Crystal  Symmetry  System  Theory  Remark  Result  lab value
Nb2FeC  R-3m  double counting: fixed, bands: pbesol, kelvin: 600  PBEsol+DMFT at 600 K with a fixed double counting  -  spectral weight on magnetic ions normalised to the total at the poorer edge of the DMFT energy gap, assigned 0 if there is no gap or a broad band sets it 0.00 %  -
K2TlSbCl6  R3  -  HSE06 hybrid DFT  -  computed direct band gap 3.39 eV; computed band gap with SOC 2.88 eV; computed min. direct gap (incl. SOC) 2.91 eV  -
cobalt(II) fluoride  P-31m  -  r2SCAN+U+rVV10  -  E_f -2.31 eV atom⁻¹  CoF2 (P42/mnm): formation enthalpy = -157 kcal/mol (298 K)
C19H13NO  P-1  -  r2SCAN+rVV10  -  DOS effective mass md* of the conduction band 11 m_0; effective conduction band density of states (300 K) 8.7e+20 cm^-3; CB1–CB2 separation 0.19 eV; hole effective mass 16 m_0; hole density-of-states effective mass 11 m_0; Nv at 300 K 8.6e+20 cm^-3  -
chalcopyrite Ga0.5Al0.5As  -  As-on-Ga antisite defect (AsGa)  HSE06 hybrid DFT  further charges may be stable  (2+/+) defect level above the top of the valence band 0.55 eV; (2+/+) defect level below the bottom of the conduction band 1.53 eV; (+/0) defect level above the top of the valence band 0.98 eV; (+/0) defect level below the bottom of the conduction band 1.09 eV  -
Y2Fe3Si  P63/mmc  (10-10) surface, 8.8 Å film  PBEsol+DMFT  -  maximum dynamically screened moment of a d shell in the paramagnetic state 2.004 μ_B; largest instantaneous d-shell moment m_inst 2.380 μ_B  -
Sr6AgIn  C2/m  neutral Sr vacancy (13-fold site), 32-atom cell, from the pure elements  MACE-MPA-0 (machine-learned potential)  -  ΔEf 1.22 eV  -
Mg5(BO3)3F  Pnma  -  r2SCAN meta-GGA  -  DOS effective mass md* of the conduction band 0.48 m_0; effective conduction band density of states (300 K) 8.3e+18 cm^-3; CB1–CB2 separation 0.68 eV; hole effective mass 5.1 m_0; hole density-of-states effective mass 7.2 m_0; Nv at 300 K 4.9e+20 cm^-3  -
Gd4LuSc3O12  P-1  site: Gd1  an estimate of Ce³⁺'s light (PBEsol ΔSCF and a learned potential's force constants, scaled to measurement)  -  est. Ce(III) 5d-to-4f transition energy in emission 1.94 eV  -
NaSrMgBiSe  P4/nmm  (101) surface  r2SCAN+rVV10  -  surface energy per unit area 0.64 J/m2  -
B2 thorium monoantimonide  -  (110) surface plane, 16.2 Å thin film  HSE06 hybrid DFT  -  density of states N(E) averaged over approximately EF ± 0.2 eV 0.788 states/eV per atom  -
ZnCrRhO4  Imma  T/K = 300  r2SCAN+U  -  median mean free path (MFP) of heat-conducting phonons 260 nm; median group velocity of heat-carrying phonons 3.4 km s⁻¹; median phonon scattering time for heat-carrying modes 61 ps  -
TiV2Cl6  C2/m  -  r2SCAN+U+rVV10 shifted to the HSE06 gap  -  long-wavelength index of refraction 1.90; high-frequency dielectric constant 3.63; refractive index at a wavelength of 589 nm 1.96; long-wavelength birefringence 0.108; birefringence at 589 nm 0.152; Abbe number Vd 17  -
a-Sn0.3333O0.6667  -  C dopant on an O site (CO), site average, EF − EV = 0, references: C (graphite), O2 (molecule)  r2SCAN meta-GGA  the same calculation in HSE06 failed its lab check; a learned potential made the glass; only 2 of 6 sites gave a value  formation energy for q = -1 8.40 eV  -
DyH2(111) on a Cu3Al(001) substrate  -  -  r2SCAN+rVV10  -  W_sep 2.02 J/m2; closest atomic contact across the interface 1.72 Å; interfacial contact potential -1.89 eV  -
Zn3Mo2O9  P21/m  N dopant on an O site (NO), 2e site (0.34, 0.25, 0.74)  r2SCAN with HSE06 band edges  -  emission FWHM at 300 K for electron capture in charge state 0 0.65 eV  -